DFT results

Task: estimate the r²SCAN+rVV10 result for Pm-3m RuAl(100) on P63/mmc InGaO3(11-20).
Answer: shortest interfacial contact distance 2.06 Å and interface dipole (ID) 0.50 eV

Q: What does vdW-DF2 give for RhSb3 in Im-3?
A: The atomic volume is 28.6 A^3/atom.
In experiments on it, the volume is 24.59 Å³/atom (diffraction).